DFT results

Calculations on AlN (+1% (0001) biaxial strain) with PBEsol yield a calculated smallest direct gap of 3.901 eV. When unstrained AlN (wurtzite, P63mc) is measured, the band gap is 6.28 eV (300 K).
Calculations on rock-salt BaTe (Fm-3m) (+1% biaxial strain in the (001) plane) with revPBE yield a calculated smallest direct gap of 1.963 eV.
With PBEsol, we obtain for a (11-20) slab of Cd2PI (R3m) (4.3 Å thick layer) a calculated smallest direct gap of 2.474 eV.
With PBEsol, we obtain for beta-AlGaO3 (-0.75% (001) biaxial strain) a calculated smallest direct gap of 3.652 eV. Measurements on AlGaO3 (alloy, R-3c) find a band gap of 6.45 eV (film, XPS energy-loss onset).
With GW (G0W0 from PBE), we obtain for AlH3 (R-3c) (at 5 GPa) a calculated smallest direct gap of 5.136 eV. As measured, AlH3 (R-3c) at ambient pressure has an optical gap of 3.72 eV (powder, UV-vis diffuse reflectance absorption edge).
Calculations on GaAs with GW (G0W0 from PBE) yield a calculated smallest direct gap of 0.995 eV. Experimentally, it has a band gap of 1.35 eV (cubic).
Calculations on rutile GeO2 (P42/mnm) (+3% biaxial strain in the (001) plane, other dimensions held) with GW (G0W0 from PBE) yield a calculated smallest direct gap of 2.389 eV. In experiments on unstrained GeO2 (rutile, P42/mnm), the band gap is 4.68 eV.
Calculations on cubic perovskite HgCsF3 with HSE06@PBE yield a calculated smallest direct gap of 4.970 eV.
Calculations on PbS (Fm-3m) (on the lattice of PbSe) with r2SCAN+rVV10 yield a calculated smallest direct gap of 0.912 eV. Experimentally, unstrained PbS (rocksalt, Fm-3m) has a smallest direct gap of 0.41 eV (300 K, direct).
Calculations on CaCN2 (R-3m) (under 20 GPa pressure) with PBEsol yield a calculated smallest direct gap of 3.705 eV.
With HSE06@PBE, we obtain for Al2GaBN4 (I-42m) a calculated smallest direct gap of 4.346 eV.
With PBEsol+D3, we obtain for BaSrIn2O5 (Cc) a calculated smallest direct gap of 1.004 eV.
With GW (G0W0 from LDA), we obtain for 3C-SiC (uniaxially strained by -1% along [001]) a calculated smallest direct gap of 5.670 eV. Experiment gives unstrained SiC (3C, F-43m) a smallest direct gap of 6.0 eV (298 K).
With GW (G0W0 from PBE), we obtain for ordered Ga0.5Sc0.5N (P3m1) a calculated smallest direct gap of 3.024 eV.
With HSE06@PBE, we obtain for ordered In0.5Al0.5N (P3m1) (-1.2% (10-10) biaxial strain) a calculated smallest direct gap of 2.099 eV. In the lab, In0.5Al0.5N (alloy, wurtzite, P63mc) shows an optical gap of 2.56 eV (film, sputtered on sapphire, degenerate n-type 10^20-10^21 cm-3, Burstein-Moss shifted).
Calculations on Zr2PbSrO6 (Pmm2) (-1.6% (010) biaxial strain) with GW (G0W0 from PBEsol) yield a calculated smallest direct gap of 4.461 eV.
Calculations on LiF with GW (G0W0 from PBE) yield a calculated smallest direct gap of 13.67 eV. Measurements on it find a band gap of 13.6 eV (direct).
With PBEsol, we obtain for BaSrHf2O6 (Fm-3m) a calculated smallest direct gap of 3.579 eV.
Calculations on ZnGeN2 (R-3m) with GLLB-SC yield a calculated smallest direct gap of 2.063 eV. Experimentally, ZnGeN2 (Pna21) has a band gap of 3.4 eV (vapor-liquid-solid grown, photoluminescence).
With PBEsol, we obtain for zinc-blende ZnS (F-43m) (uniaxially strained by -3% along [001]) a calculated smallest direct gap of 2.022 eV. Experimentally, unstrained ZnS (zinc-blende, F-43m) has a band gap of 3.67 eV (298 K, direct, optical absorption).
With HSE06@PBE, we obtain for Sr6CGeO2 (Imm2) a calculated smallest direct gap of 1.282 eV.
Calculations on Y2InN3 (P-3m1) (at 10 GPa) with HSE06@PBE yield a calculated smallest direct gap of 3.121 eV.
With HSE06@PBE, we obtain for ZrSiC2 (P3m1) (+1.2% uniaxial strain along [11-20]) a calculated smallest direct gap of 1.690 eV.
Calculations on Föppl-structure LiO with HSE06@PBE yield a calculated smallest direct gap of 4.434 eV. As measured, LiO (P63/mmc) has an optical gap of 3.0 eV (powder, 295 K, UV/Vis diffuse reflectance).